Simulation summary

revPBE+D3 run on orthorhombic K4Nb6O17 (Pna2_1, orthorhombic) (remark: the highest polar mode's) finished: ωTO(Γ) = 901 cm⁻¹
r2SCAN meta-GGA run on tetragonal Zr3AgZn2 (P4/mmm, tetragonal) finished: formation energy per atom = -0.20 eV atom⁻¹
r2SCAN and r2SCAN+rVV10 run on beta-Al2Te3 (P21/c) finished: highest polar LO phonon frequency = 391 cm⁻¹
r2SCAN+rVV10 shifted to the HSE06 gap run on tetragonal RbCaBr2Cl (P4/mbm, tetragonal) finished: index of refraction at 589 nm for light polarized perpendicular to the c-axis = 1.71, refractive index at 589 nm for light polarized along c = 1.70
r2SCAN meta-GGA run on triclinic Ag2BiS3 (P-1, triclinic) finished: ωp = 2.43 eV, root mean square (RMS) electron velocity on the Fermi surface = 3.45 ×10⁵ m/s, resistivity–mean free path product (ρλ) = 30.9 ×10⁻¹⁶ Ω m², lowest Drude plasma frequency = 1.48 eV, maximum plasma energy ħω_p = 3.41 eV, product of bulk resistivity and mean free path (ρ0λ) along the optimal axis = 16.8 ×10⁻¹⁶ Ω m²
r2SCAN+rVV10 run on triclinic C16H16NO2Ru (P-1, triclinic) finished: nearest-neighbour bond length d(H–C) = 1.08 Å, nearest-neighbour bond length d(C–O) = 1.16 Å, nearest-neighbour bond length d(N–C) = 1.34 Å, first-neighbor distance r(C–C) = 1.39 Å, nearest-neighbour bond length d(Ru–C) = 1.84 Å
r2SCAN meta-GGA run on fluorite-type TmH2 finished: vibrational Helmholtz energy A_vib at 50 K = 140 meV per atom, vibrational Helmholtz energy A_vib at 100 K = 138 meV per atom, vibrational Helmholtz energy A_vib at 200 K = 129 meV per atom, vibrational Helmholtz energy A_vib at 298 K = 116 meV per atom, vibrational Helmholtz energy A_vib at 600 K = 54 meV per atom, vibrational Helmholtz energy A_vib at 1000 K = -70 meV per atom
r2SCAN+rVV10 run on Pm-3m SrTiO3 (110) (distorted by relaxation) on a monolayer MoS2 substrate (remark: this method missed its lab check) finished: optical permittivity ε_opt of the film material (bulk crystal, along the film normal) = 5.65
r2SCAN+U run on ZnFe2F8 (P-4) finished: net magnetic moment μ = 0.00 μB per atom
r2SCAN meta-GGA run on orthorhombic Ti3SiN (Cmcm, orthorhombic), (001) surface, terminated by TiSi over Ti and, on the other side, terminated by Ti over N finished: average surface energy = 2.45 J/m^2, mean direction-averaged surface stress (tensile positive) = 3.1 N/m
r2SCAN+DMFT at 600 K with a fixed double counting run on Fe4Rh3Pd (Im-3m), double counting: fixed, bands: r2scan, kelvin: 600 finished: relative DMFT spectral weight of the magnetic ions at the poorer gap edge (taken as 0 for no gap or a gap set by a wide band) = 0.00 %, DMFT average long-lived local moment per Fe atom = 2.82 μ_B
r2SCAN + SOC run on trigonal Ca2In2S5 (P-3m1, trigonal), electrons as charge carriers finished: 900 K Seebeck coefficient when doped to 1e+18 carriers per cubic centimeter = -465 μV/K, 900 K Seebeck coefficient when doped to 1e+19 carriers per cubic centimeter = -272 μV/K, 900 K Seebeck coefficient when doped to 1e+20 carriers per cubic centimeter = -102 μV/K
r2SCAN+rVV10 and r2SCAN run on AsS2 (P21) (remark: signs depend on the cell's orientation) finished: piezoelectric charge constant (d34) = 2.4 pC/N, piezoelectric charge constant (d36) = -0.2 pC/N
r2SCAN+U run on Sr3Ca5Mn8O21 (P1) finished: nearest-neighbour bond length d(Mn–O) = 1.84 Å, nearest-neighbour bond length d(Ca–O) = 2.26 Å, nearest-neighbour bond length d(Sr–O) = 2.45 Å
r2SCAN meta-GGA run on ScSeS (P-1) finished: vibrational Helmholtz energy A_vib at 50 K = 35 meV per atom, vibrational Helmholtz energy A_vib at 100 K = 31 meV per atom, vibrational Helmholtz energy A_vib at 200 K = 14 meV per atom, vibrational Helmholtz energy A_vib at 298 K = -14 meV per atom, vibrational Helmholtz energy A_vib at 600 K = -141 meV per atom, vibrational Helmholtz energy A_vib at 1000 K = -369 meV per atom
r2SCAN + SOC run on rhombohedral ZnInGaO4 (R3m, rhombohedral) finished: bandgap (r2SCAN, SOC included) = 1.75 eV; vs measured: ZnInGaO4 (R-3m): band gap = 3.27 eV (powder, optical gap)
r2SCAN meta-GGA run on tetragonal Ca2Pd4AgSb3 (P-4m2, tetragonal) finished: Ca 3d partial density of states at the Fermi level per eV per Ca atom = 0.33, Pd 4d partial density of states at the Fermi level per eV per Pd atom = 0.33, Ag 4d partial density of states at the Fermi level per eV per Ag atom = 0.060, Sb 5s partial density of states at the Fermi level per eV per Sb atom = 0.041, Sb 5p partial density of states at the Fermi level per eV per Sb atom = 0.61
r2SCAN meta-GGA run on tetragonal La4Au2N (I4/mmm, tetragonal) finished: 5d-projected electron count per La site in the occupied bands = 2.0, centroid of the occupied La 5d PDOS (EF = 0) = -1.82 eV, 4f-projected electron count per La site in the occupied bands = 0.2, centroid of the occupied La 4f PDOS (EF = 0) = -2.13 eV, 5d-projected electron count per Au site in the occupied bands = 9.5, centroid of the occupied Au 5d PDOS (EF = 0) = -4.78 eV
r2SCAN meta-GGA run on YB2 on top of Si (111) finished: interfacial energy per unit area (γ_int) = 0.78 J/m^2
r2SCAN+rVV10 run on triclinic NaPuH2Br8 (P-1, triclinic) finished: calculated band-gap energy = 0.87 eV
HSE06 + SOC run on BaCO3 (Pmmn), electrons finished: 900 K Seebeck coefficient when doped to 1e+18 carriers per cubic centimeter = -859 μV/K, 900 K Seebeck coefficient when doped to 1e+19 carriers per cubic centimeter = -660 μV/K, 900 K Seebeck coefficient when doped to 1e+20 carriers per cubic centimeter = -462 μV/K, 900 K Seebeck coefficient when doped to 1e+21 carriers per cubic centimeter = -264 μV/K
r2SCAN meta-GGA run on orthorhombic SrTiSi2O7 (Cmcm, orthorhombic) finished: wavenumber of the most intense Raman band = 910 cm⁻¹, strongest Raman peak area as % of total spectral area = 31, absolute Raman efficiency of the dominant peak = 97 ×10⁻⁹ per cm per sr, Raman efficiency (total) = 310 ×10⁻⁹ per cm per sr, mean ε∞ = 3.08
r2SCAN meta-GGA run on trigonal GaAlN2 (P3m1, trigonal) finished: position of the strongest infrared absorption band = 647 cm⁻¹, IR intensity of the most intense mode = 1389 km/mol, total intensity of the IR-active modes = 3900 km/mol, highest polar LO phonon frequency = 835 cm⁻¹
mTASK run on tetragonal NaAu3ZrTe4 (P-42m, tetragonal), -1.2% biaxial strain in the (100) plane finished: hole effective mass (harmonic mean over directions) = 0.534 mₑ